First-principles data

We ran MACE-MPA-0 (machine-learned potential) on YSb2O4Cl [No. 123] and found that its C44 is 20.01 GPa, its ν_VRH is 0.295, its longitudinal wave velocity of the polycrystalline aggregate is 4.840 km/s, its transverse elastic wave velocity in the polycrystal is 2.612 km/s and its Debye temperature derived from elastic moduli is 346.1 K.
When S on F's site in LiHo3Ge2O8F2 [C2/c] is calculated with r²SCAN with HSE06 band edges (remark: further charges may be stable), the unpaired-electron count n_unp at a net charge of +3 is 0.00, the unpaired-electron count n_unp at a net charge of +1 is 0.00, the unpaired-electron count n_unp at a net charge of 0 is 1 and the unpaired-electron count n_unp at a net charge of -1 is 0.00.
When the Va_Ge^{×} defect in Ni3GeSi2 [No. 11] (24-atom simulation cell) is calculated with r²SCAN, the average outward relaxation of the first-neighbor shell around the defect is -0.014 Å and the max. displacement of host atoms is 0.229 Å.
When holes in half-Heusler ScPtSb [F-43m] is calculated with r²SCAN + SOC (remark: The undoped crystal's own electrons and holes change the coefficient by 10 μV/K or more up to 10¹⁸ per cm³ at 600 K and up to 10¹⁹ at 900 K, and the second set's often at heavier doping and lower temperature too. Those values hang on the gap, and on giving electrons and holes the same relaxation time. HSE06 gives these bands a gap of 0.79 eV), the maximum power factor divided by relaxation time at 300 K is 5.3 ×10¹⁰ W/(m K² s), the maximum power factor divided by relaxation time at 600 K is 15 ×10¹⁰ W/(m K² s) and the maximum power factor divided by relaxation time at 900 K is 30 ×10¹⁰ W/(m K² s).
When Ge2N2O (Cmc21) is measured, the volume is 13.68 Å³/atom (diffraction). When Ge2N2O [No. 36] is calculated with optB86b-vdW, the average volume per atom is 13.8 Å³/atom.
When PdNiSi2(001) [No. 11] (spin polarisation off) is calculated with r²SCAN, the surface formation energy is 1.53 J m-2.
We ran r²SCAN on TiZr5 [No. 189] and found that its absorption cross section per unit volume of a small sphere in water from 400 to 700 nm is 12 μm²/μm³ and its absorption cross section per unit volume of a small sphere in water from 700 to 1350 nm is 3.6 μm²/μm³.
When SrCa2PdN [P4/mmm] is calculated with r²SCAN, the reflectivity at 450 nm is 38 %, the reflectivity at 550 nm is 37 %, the reflectivity at 633 nm is 36 % and the reflectivity at 650 nm is 35 %.
We ran r²SCAN on Pd2NiCo [No. 2] and found that its Drude plasma frequency is 5.53 eV, its RMS Fermi velocity is 4.33 ×10⁵ m/s, its ρ0λ product is 9.45 ×10⁻¹⁶ Ω m², its ωp,min is 5.10 eV, its largest intraband plasma frequency is 5.81 eV and its ρλ product along the best axis is 7.85 ×10⁻¹⁶ Ω m².
We ran r²SCAN on PtIrCaSi2 [No. 119] and found that its Ir–Si nearest-neighbor distance is 2.42 Å, its Pt–Si nearest-neighbor distance is 2.42 Å and its Ca–Si nearest-neighbor distance is 3.12 Å.
We ran r²SCAN on TmMgIn [P-62m] and found that its average QTAIM charge of Tm is 1.40 e, its average QTAIM charge of Mg is 1.39 e and its average QTAIM charge of In is -2.79 e.
When C2H9N4Te4P [No. 9] (2.5 GPa) is calculated with r²SCAN+D3(BJ), the hole effective mass (harmonic mean over directions) is 0.927 m0.